First-principles data

| crystal | symmetry | system | experiment | functional | remark | result |
|---|---|---|---|---|---|---|
| cubic AlLiH4 | P-43m | - | AlLiH4 (P21/c): volume = 11.47 Å³/atom (diffraction) | PBEsol | - | average volume per atom 10.7 Å³/atom |
| Nb4Hg | I4/mmm | - | - | r2SCAN+rVV10 | - | magnetic moment 0.00 μ_B/atom |
| tetragonal UOS | P4/nmm | - | - | r2SCAN | - | magnetic moment 0.00 μ_B/atom |
| cubic Al2RhLi(331) surface | Fm-3m | - | - | r2SCAN+rVV10 | - | surface energy 1.65 J/m^2 |
| Bi2In2Te3Se2 | R-3m | - | - | r2SCAN+rVV10 | - | magnetic moment 0.00 μ_B/atom |
| Ta2W2Al11 | C2/m | - | - | r2SCAN, from the Fermi surface | - | ⟨ωp⟩ 1.71 eV |
| Al2PSb | P-4m2 | +0.75% uniaxial strain along [001] | - | PBEsol | - | polycrystalline longitudinal elastic wave velocity vl 5.724 km s⁻¹; polycrystalline transverse sound velocity 3.206 km s⁻¹; Debye characteristic temperature from elastic data 365.8 K |
| cubic NbTl3Te4 | I-43m | - | - | r2SCAN | - | formation energy -0.42 eV/atom |
| Ca–O pair in Al18Ga18N36 | - | - | - | VASP (PBE+U) | - | defect level (VBM = 0) 0.5234 eV; hole-capture barrier energy 2.85e-07 eV; log₁₀ of the hole capture coefficient Cp -6.86 cm³/s; photoluminescence (PL) transition energy 3.26 eV |
| wurtzite AlN | P63mc | -3% uniaxial strain along [1-100] | AlN (F-43m): highest zone-centre phonon = 646 cm⁻¹ (film, infrared spectroscopic ellipsometry) | PBEsol | without LO-TO splitting | maximum zone-center phonon frequency (no LO-TO splitting) 724 cm-1 |
| orthorhombic TiGeSe3 | Pnma | - | - | HSE06 | - | theoretical direct gap Eg^dir 0.63 eV |
| rhombohedral BiCl3 | R-3 | - | BiCl3 (phase not stated): density = 4.75 g/cm³ (298 K) | HSE06+D3 | - | theoretical direct gap Eg^dir 4.13 eV; mass per unit volume 4.32 g/cm³; formation energy ΔEcp relative to the most competing phases 25 meV per atom |
| rhombohedral AlGaO3 | R3m | +1.5% biaxial (0001) strain at constant perpendicular cell length | AlGaO3 (alloy, R-3c): band gap = 6.45 eV (film, XPS energy-loss onset) | HSE06@PBE | - | theoretical minimum direct band gap 3.434 eV |
| tetragonal In2AlN2P | I-4m2 | - | - | r2SCAN | doubtful | mean density of states in a window of roughly ±0.2 eV centred on EF 0.022 states/eV per atom |
| rhombohedral Ta2LiNaO4 | R3m | - | - | r2SCAN | - | mass per unit volume 9.23 g/cm³; formation energy ΔEcp relative to the most competing phases 38 meV per atom; cohesive energy Ec 6.23 eV/atom |
| cubic Bi3La4Te | Pm-3m | - | - | r2SCAN with the coupling to phonons | - | linear specific heat coefficient at the r2SCAN level 6.84 mJ/(mol K²) |
| rock-salt ScN | - | - | ScN (Fm-3m): highest zone-centre phonon = 340.7 cm⁻¹ (film, spectroscopic ellipsometry) | PBEsol | without LO-TO splitting | maximum zone-center phonon frequency (no LO-TO splitting) 305 cm-1 |
| tetragonal GaNb5B2 | I4/mcm | - | - | r2SCAN | - | magnetic moment 0.00 μ_B/atom |
| B3N2P | I-4m2 | - | - | PBEsol | - | average volume per atom 7.6 Å³/atom |
| fluorite-type NiSi2 | - | at p = 8 GPa | NiSi2 (Fm-3m) at ambient pressure: resistivity = 50 μΩ cm | PBEsol | doubtful | ρ(300 K) 11.5 uOhm cm |
| tetragonal MgNa2C4 | I-42d | - | - | DD-r2SCANH | - | DD-r²SCANH direct–fundamental gap difference Eg,dir − Eg 0.00 eV |
| rhombohedral SrHf4P6O24 | R-3 | - | - | r2SCAN, of the electrons alone, at long wavelengths | - | index of refraction 1.671; linear birefringence 0.010 |
| c-BP | - | uniaxial [111] strain of +2%, laterally clamped | - | SevenNet-l3i5+D3(BJ) (machine-learned potential) | - | strain energy 3.355 meV per atom; axial stress under uniaxial loading (tensile positive) 4.649 GPa |
| rock-salt SnAs | Fm-3m | at 4.5 GPa | - | PBEsol | without LO-TO splitting | maximum zone-center phonon frequency (no LO-TO splitting) 121 cm-1 |
| rhombohedral TlFeC2O6 | R-3 | - | - | r2SCAN | - | largest atom-resolved magnetic moment 3.95 μ_B; saturation magnetisation μ_0M_s 0.00 T; energy by which FM order is favored over the best competing order -29 meV per magnetic atom |
| tetragonal Cd4CsP3 | P4/mmm | - | - | HSEsol | - | theoretical direct gap Eg^dir 1.10 eV; mass per unit volume 5.53 g/cm³ |
| tetragonal IrLu2H2 | I4/mmm | - | - | r2SCAN | - | ρ(300 K) 10.8 uOhm cm |
| monoclinic NbO2(100) surface | C2/m | 6.2 Å thick layer | - | PBE | - | work function Φ 2.90 eV |
| Rb2BiCl3F2 | P21/m | - | - | r2SCAN+rVV10 | - | average volume per atom 25.8 Å³/atom |
| Pt2Cu3 | P-3m1 | - | - | SevenNet-0 (machine-learned potential) | - | lowest optical phonon frequency at Γ (imaginary shown as negative) 74.72 cm-1 |
| cubic Ni6Mg2B(111) surface | Fm-3m | - | - | r2SCAN | - | work function Φ 4.70 eV |
| tetragonal Dy2O2Te | I4/mmm | +1.5% biaxial (001) strain at constant perpendicular cell length | - | PBE | - | mean density of states in a window of roughly ±0.2 eV centred on EF 2.615 states/eV per atom; spin polarisation near the Fermi level -94.03 %; largest local spin magnetic moment μ_spin 4.730 μ_B; strain energy 4.938 meV per atom; mean in-plane stress σ∥ (positive = tensile) 2.714 GPa |